Computed values

r²SCAN gives trigonal BiPdTeO6 in P-31c a ΔE_hull of 7 meV atom⁻¹, a cohesive energy Ec of 3.83 eV atom⁻¹, a volumetric mass density of 7.42 g/cm^3 and a formation energy E_f calculated with spin–orbit coupling (SOC) of -0.907 eV atom⁻¹. HSE gives the (Cu(i) + S(O)) complex in quartz (SiO2) in P3221 an E_bind (positive means attraction) for Fermi energy at mid-gap of 0.51 eV and an E_bind (positive means attraction) for neutral defects of 0.62 eV. r²SCAN predicts that ScFeC2 in P4/nmm has a phonon cut-off frequency ν_max of 1294 cm^-1, a centroid of the phonon DOS of 406 cm^-1, a Debye temperature from the mean phonon frequency of 780 K, a maximum phonon gap width Δω_max of 613 cm^-1, a ZPE of 75.6 meV atom⁻¹ and a heat capacity per unit mass at constant volume and 298 K of 0.592 J/(g K). r²SCAN+U gives the (103) orthorhombic Ti2O3 surface in Immm (outermost layer TiO, subsurface O) a calculated surface electronic gap of 0.57 eV. r²SCAN with HSE06 band edges gives O vacancy in AgInW2O8 in P2/c (site 4g at 0.15 0.13 0.62, in the growth that favours it most) a ΔHf (EF = E_VBM + Eg/2) of 2.88 eV. HSE gives tetragonal KNdTe4 in P4/nbm (remark: 4f levels left out) a calculated E_gap of 0.77 eV. r²SCAN gives TiAgIn2 in P4/mmm a CIE L* of 77, a CIE 1976 a* coordinate of 2, a CIELAB yellow-blue coordinate b* of -4 and a C* of 4. HSEsol gives CuV2O6 in P-1 (-1% uniaxial strain along [001]) a magnetic moment per atom of 0.11 Bohr magnetons per atom. r²SCAN gives monoclinic Y8Rh5C12 in C2/m an elastic constant C44 of 56.6 GPa, an elastic constant C55 of 79.7 GPa, an elastic constant C66 of 52.5 GPa, an elastic constant C15 of -30.2 GPa, an elastic constant C25 of 8.6 GPa and an elastic constant C35 of -34.1 GPa. r²SCAN predicts that trigonal Zr2C in P-3m1 has a bulk modulus B of 125 GPa. r²SCAN predicts that orthorhombic Ni14CuGe in Amm2 has an avg. Bader charge (Ni) of -0.01 e, an avg. Bader charge (Cu) of 0.03 e and an avg. Bader charge (Ge) of 0.16 e. r²SCAN+rVV10 predicts that trigonal Cs2Sn(NH2)6 in P-3 has an electric field gradient Vzz at N of -6.65 ×10²¹ V/m², a ηQ(N) of 0.64, a size of the N NMR quadrupolar coupling CQ of 3.29 MHz and a highest NQR transition frequency for N of 2.99 MHz. r²SCAN+rVV10 gives orthorhombic TlPbPS4 in Pnma a P 3p orbital occupancy per atom of 2.8, a S 3p orbital occupancy per atom of 4.6 and a centre of gravity of the occupied S 3p states with respect to the top of the valence band of -2.17 eV. r²SCAN+rVV10 with HSE06 band edges gives an In(101)/AgCu2PS4(010) Schottky contact (remark: this method failed a lab check: a barrier's change between two metals on one substrate) an Ec − EF at the interface of 1.10 eV and an EF − Ev at the interface of 1.40 eV. LDA gives a (100)-oriented slab of BaPdSn3 (~10 Å thick, outermost Pd replaced by Pt) a workfunction of 4.02 eV. r²SCAN predicts that CdAlSiN3 in P21 (-3% biaxial strain in the (100) plane) has a mean atomic volume of 10.9 Å³/atom. r²SCAN+rVV10 gives a GaSb(110)/Mg2Sn(110) stack, coincidence cell 3 a W_sep of 0.833 J/m^2, a minimum interfacial distance of 2.71 Å and a dipole-induced potential shift at the interface of 0.310 eV. Meep, on r²SCAN predicts that orthorhombic CaRu2IrB2 in Cmmm has a WGP extinction ratio at 365 nm of 28.8 dB and a WGP transmission T (λ = 365 nm) of 65 %. r²SCAN + spin-orbit coupling predicts that holes in Sr2ScInS5 in Cmc21 has a largest ratio of power factor to scattering time at 300 K with a thermopower of at least 100 μV/K in magnitude of 4.7 ×10¹⁰ W/(m K² s). r²SCAN predicts that orthorhombic TaNb3C4 in Cmmm has a volumetric mass density of 9.39 g/cm^3, a signed distance to the hull of all other phases (positive above) of 12 meV atom⁻¹, a cohesive energy Ec of 7.85 eV atom⁻¹ and a total DOS at the Fermi energy of 0.36 per eV per atom. r²SCAN+U predicts that monoclinic La3YFe4O12 in Pm has a rigidity modulus of 84.1 GPa, a Young's modulus E of 218 GPa, a Poisson's ratio of 0.30, a volumetric mass density of 6.36 g/cm^3, an inverse volume compressibility of 179 GPa and a universal anisotropic index of 0.10. Experiment gives unstrained In6WO12 (R-3) a volume of 12.19 Å³/atom (diffraction). r²SCAN+D3(BJ)-ATM gives rhombohedral In6WO12 in R-3 (under biaxial strain of +3% in the (0001) plane) a mean atomic volume of 12.7 Å³/atom. r²SCAN predicts that FeSeS in Pmn21 has a band center of the strongest IR absorption of 405 cm^-1, a band strength A of the most intense IR absorption of 263 km/mol, a total infrared intensity of 1289 km/mol and an ωLO,max of 434 cm^-1. GGA-PBEsol predicts that orthorhombic Sc2S2Se in Immm has a transverse sound velocity vt of the polycrystalline aggregate of 3.214 km/s and a Debye temperature from elastic constants of 378.9 K. r²SCAN+rVV10 gives Rb2Rh2USe6 in C2/m an electron DOS effective mass of 2.3 m0, a NC (300 K) of 8.6e+19 cm⁻³, a CB1–CB2 separation within the CBM spin channel of 0.29 eV, a valence-band hole effective mass of 40 m0, a valence band DOS mass of 15 m0 and an effective density of states at the valence band edge at 300 K of 1.4e+21 cm⁻³. r²SCAN + spin-orbit coupling predicts that holes in Al2GeO4 in Ama2 has a thermopower at 600 K for a doping level of 1e+18 cm⁻³ of 772 μV/K, a thermopower at 600 K for a doping level of 1e+19 cm⁻³ of 574 μV/K, a thermopower at 600 K for a doping level of 1e+20 cm⁻³ of 376 μV/K and a thermopower at 600 K for a doping level of 1e+21 cm⁻³ of 182 μV/K. r²SCAN gives the (10-11) hexagonal TiAs surface in P63/mmc (outermost layer As, subsurface Ti and As and, on the other side, outermost layer Ti, subsurface As) a surface energy γ̄ (mean of top and bottom surfaces) of 1.31 J/m^2 and an isotropic part of the mean tensile surface stress of 0.7 N/m. r²SCAN gives cubic RaNp2N4 in Fd-3m a μ0M of 0.36 T. r²SCAN+U+rVV10 gives monoclinic K2VBr4Cl2 in C2/m an average spin moment ms per V site including the moments it induces of 1 μ_B. r²SCAN gives orthorhombic Y2Co2Ge3 in Cmcm an electric field gradient Vzz at Co of -5.11 ×10²¹ V/m², a ηQ(Co) of 0.94, a size of the Co NMR quadrupolar coupling CQ of 51.9 MHz and a highest NQR transition frequency for Co of 10.1 MHz. When PtSe2 (P-3m1) is measured, the volume is 20.18 Å³/atom (diffraction). HSE06+D3(BJ) predicts that rhombohedral PtSe2 in R-3m has a mean atomic volume of 21.1 Å³/atom. r²SCAN gives a random solid solution of La3Ir0.875Nb0.125O7 in Cmcm an enthalpy of formation of -2.95 eV atom⁻¹.